DFT results

* CuZr2Si4 (Cmcm, No. 63): r2SCAN ε_1 at 633 nm 6.8, imaginary dielectric function ε_2(633 nm) 23
* TaSr2LiN3F (Pbca, No. 61): r2SCAN effective mass of electrons along the crystallographic b axis 1.4 m0, effective electron mass in the a direction 2.3 m0, effective electron mass in the c direction 25 m0
* β-Mn-type Al2Mo3C, (111) surface plane, top layer Mo3C, then Al and, on the other side, top layer Al, then 3 Al: r2SCAN surface energy γ̄ (mean of top and bottom surfaces) 2.32 J/m2, average tensile surface stress (τ_11 + τ_22)/2 1.6 N/m
* non-crystalline B2O3-CaO (37.9 mol% B2O3, balance CaO): r²SCAN+rVV10 (remark: a learned potential made the glass) vibrational specific heat (harmonic, T = 500 K) 1.01 kJ/(kg K), vibrational specific heat (harmonic, T = 600 K) 1.07 kJ/(kg K)
* WZn3N4 (P-43m, No. 215): HSE06 calculated minimum direct band gap 3.64 eV, calculated E_g^SOC 3.14 eV, calculated density 7.40 g cm⁻³, decomposition energy ΔE_d (compound minus competing phases) 31 meV per atom [experimental value: WZn3N4 (Pmn21): band gap 4.0 eV (powder, diffuse reflectance)]
* GaCuSrBaO3Se (P4/nmm, No. 129), (001) surface plane: HSE06, as a correction to r²SCAN+rVV10 surface HSE06-calculated ionization energy (IE) 2.23 eV, EA (HSE06, most stable surface) 0.54 eV
* Ga4Cr2O9 (P-3c1): r²SCAN+U per-axis rms displacement of Ga atoms from equilibrium at 298 K 0.058 Å, per-axis rms displacement of Cr atoms from equilibrium at 298 K 0.053 Å, per-axis rms displacement of O atoms from equilibrium at 298 K 0.064 Å
* TlOsOCl4 (C2/m): r²SCAN+rVV10 E_form -0.99 eV atom⁻¹
* GdDyO2(OH)2 (Pm): HSE06 (remark: 4f levels left out) calculated band gap E_g 5.56 eV
* Pd3Ge (Cmcm, No. 63): r2SCAN volume per atom 16.0 A^3/atom
* MgSc5P6 (C2/m, No. 12): r2SCAN volume-normalised absorption cross-section of a small spherical particle in water over 400–700 nm 13 μm²/μm³, volume-normalised absorption cross-section of a small spherical particle in water over 700–1350 nm 6.6 μm²/μm³
* B2 PdLu: HSE06+D3 unit-cell edge length a 3.378 Å [experimental value: a = 3.415 Å (CsCl type)]
* Al3V4 (I4/mmm, No. 139): r2SCAN position of the reflectivity dip 570 nm, R_min at the reflectivity dip 49 %
* HgFr2H4 (Pnma, No. 62): r2SCAN NN Hg–H separation 1.79 Å, NN Fr–H separation 3.18 Å
* SrRhPt (Imma): r2SCAN elastic stiffness constant C44 70.6 GPa, elastic stiffness constant C55 68.6 GPa, elastic stiffness constant C66 49.4 GPa
* LuN (Fm-3m, No. 225): r2SCAN volume per atom 13.3 A^3/atom [experimental value: volume 13.53 Å³/atom (diffraction)]
* Pd3Ti5 (P4/mmm, No. 123): r2SCAN Ti 3d partial density of states at the Fermi level per eV per Ti atom 0.67, Pd 4d partial density of states at the Fermi level per eV per Pd atom 0.25
* TaGa (Cmcm): r2SCAN calculated E_g^SOC 0.00 eV
* SnTiSe (P4/nmm, No. 129): r2SCAN volume per atom 20.3 A^3/atom
* Ag2P3 (C2/m, No. 12): HSE06 calculated minimum direct band gap 1.55 eV, calculated E_g^SOC 1.01 eV
* C13H15N5O2S (P-1, No. 2): r²SCAN+rVV10 effective mass of electrons 13.00 m0
* CoSb2O3Br2, S_O (site 2 of 2) in a sheet, 1 in every 12 substituted: N12-SX (remark: not the ground state; doubtful) electron affinity χ 3.26 eV
* NpCu2Cs2Se4 (C2/m, No. 12): r²SCAN+rVV10 shifted to the HSE06 gap calculated absorption edge offset above E_g 0.33 eV, direct absorption onset at α = 10 μm⁻¹ 2.09 eV, direct contribution to the absorption coefficient at 589 nm 11 per μm, photovoltaic efficiency limit of a 0.5 μm film from direct optical transitions 21.9 %
* MnCa2N3 (P-1, No. 2): r²SCAN shifted to the HSE06 gap calculated absorption edge offset above E_g 0.00 eV, direct absorption onset at α = 10 μm⁻¹ 2.02 eV, direct contribution to the absorption coefficient at 589 nm 15 per μm, photovoltaic efficiency limit of a 0.5 μm film from direct optical transitions 29.2 %
* AlPd6V (P4/mmm, No. 123): r2SCAN volume per atom 14.5 A^3/atom
* Sn2K2S5 (C2/c, No. 15), free holes: r²SCAN with spin–orbit coupling maximum PF/τ at 300 K 9.2 ×10¹⁰ W/(m K² s), maximum PF/τ at 900 K 21 ×10¹⁰ W/(m K² s)
* FeLi3N2 (Ibam, No. 72): r2SCAN per-axis rms displacement of Li atoms from equilibrium at 298 K 0.105 Å, per-axis rms displacement of Fe atoms from equilibrium at 298 K 0.064 Å, per-axis rms displacement of N atoms from equilibrium at 298 K 0.072 Å
* Ti6Sb2O (P-3m1, No. 164): r2SCAN square root of the Fermi-surface average of v_F² 2.37 10⁵ m/s, unscreened plasma frequency along a 2.70 eV, plasma frequency ω_p along b 2.70 eV, plasma frequency ω_p along c 2.82 eV
* ZnMg6CuO8 (P4/mmm, No. 123): r²SCAN+U E_form -2.56 eV atom⁻¹
* CdTe(110)/YAs interface: r²SCAN with HSE06 band edges (remark: this method failed a lab check: a barrier's change between two contacts on one III–V crystal; this method failed a lab check: a barrier's change between two nitrides or other such compounds on Si or Ge) φ_Bn 0.0822 eV, φ_Bp 1.16 eV
* CuBa3N2O (P4/mmm, No. 123): PBEsol E_form -1.03 eV atom⁻¹
* NpAc2O6 (Pnnm, No. 58): r²SCAN+U saturation magnetic polarisation J_s 0.064 T